{"formula": "ScLaTe", "sg": "P4/nmm, no. 129", "xc": "PBEsol", "remark": "without LO-TO splitting", "highest optical phonon frequency at Γ [cm^-1]": 242}
{"formula": "TiInMgS₄", "sg": "Imma, no. 74", "xc": "r²SCAN+U", "remark": "without LO-TO splitting", "highest optical phonon frequency at Γ [cm^-1]": 367}
{"formula": "BaGa2O(BO3)2", "sg": "R32", "xc": "r2SCAN", "remark": "has imaginary modes; without LO-TO splitting", "highest optical phonon frequency at Γ [cm^-1]": 1257}
{"formula": "rhombohedral TiBaO₃", "sg": "R3m, no. 160", "case": "+1.5% [112̄0] uniaxial strain", "xc": "PBEsol", "remark": "without LO-TO splitting", "highest optical phonon frequency at Γ [cm^-1]": 515, "expt.": "unstrained TiBaO3 (R3m): highest zone-centre phonon = 522 cm⁻¹ (single crystal, Raman scattering)"}
{"formula": "Zr5Co", "sg": "P4/mmm", "case": "+4.5% shear strain between [100] and [001]", "xc": "EAM (force field)", "remark": "without LO-TO splitting", "highest optical phonon frequency at Γ [cm^-1]": 223}
{"formula": "CuFeAlO4", "sg": "P4122", "xc": "r²SCAN+U", "remark": "without LO-TO splitting", "highest optical phonon frequency at Γ [cm^-1]": 694}
{"formula": "AgNCO", "sg": "P2₁/m, no. 11", "case": "+1% (001) biaxial strain", "xc": "rVV10", "remark": "without LO-TO splitting", "highest optical phonon frequency at Γ [cm^-1]": 2154, "expt.": "unstrained AgNCO (P21/m): highest zone-centre phonon = 2152 cm⁻¹ (powder, FT-IR absorption)"}
{"formula": "SrGeO₃", "sg": "C2/c, no. 15", "xc": "r2SCAN", "remark": "without LO-TO splitting", "highest optical phonon frequency at Γ [cm^-1]": 856}
{"formula": "L12 Fe₃Ge", "case": "+1.6% (001) biaxial strain", "xc": "r2SCAN", "remark": "without LO-TO splitting", "highest optical phonon frequency at Γ [cm^-1]": 299}
{"formula": "Mg₂NF", "sg": "R3̄m, no. 166", "xc": "PBEsol", "remark": "without LO-TO splitting", "highest optical phonon frequency at Γ [cm^-1]": 536}
{"formula": "Sn₃Ge₇Si₂", "sg": "Cm, no. 8", "xc": "PET-OMat-S (machine-learned potential)", "remark": "without LO-TO splitting", "highest optical phonon frequency at Γ [cm^-1]": 359}
{"formula": "Al₄ZrC₄", "sg": "P3̄m1, no. 164", "xc": "r2SCAN", "remark": "without LO-TO splitting", "highest optical phonon frequency at Γ [cm^-1]": 869}
{"formula": "wurtzite LaN", "xc": "r2SCAN", "remark": "without LO-TO splitting", "highest optical phonon frequency at Γ [cm^-1]": 388}
{"formula": "polar orthorhombic HfO₂", "sg": "Pca2₁, no. 29", "case": "-0.5% [100] uniaxial strain", "xc": "r2SCAN", "remark": "without LO-TO splitting", "highest optical phonon frequency at Γ [cm^-1]": 742, "expt.": "unstrained HfO2 (monoclinic, P21/c): highest zone-centre phonon = 774 cm⁻¹ (highest Raman-active mode, Raman spectroscopy)"}
{"formula": "BaSi₆N₈O", "sg": "Imm2, no. 44", "case": "at 6 GPa", "xc": "r2SCAN", "remark": "without LO-TO splitting", "highest optical phonon frequency at Γ [cm^-1]": 1186}
{"formula": "WTl₂Cl₆", "sg": "I4/mmm, no. 139", "xc": "r²SCAN+U+rVV10", "remark": "has imaginary modes; without LO-TO splitting", "highest optical phonon frequency at Γ [cm^-1]": 357}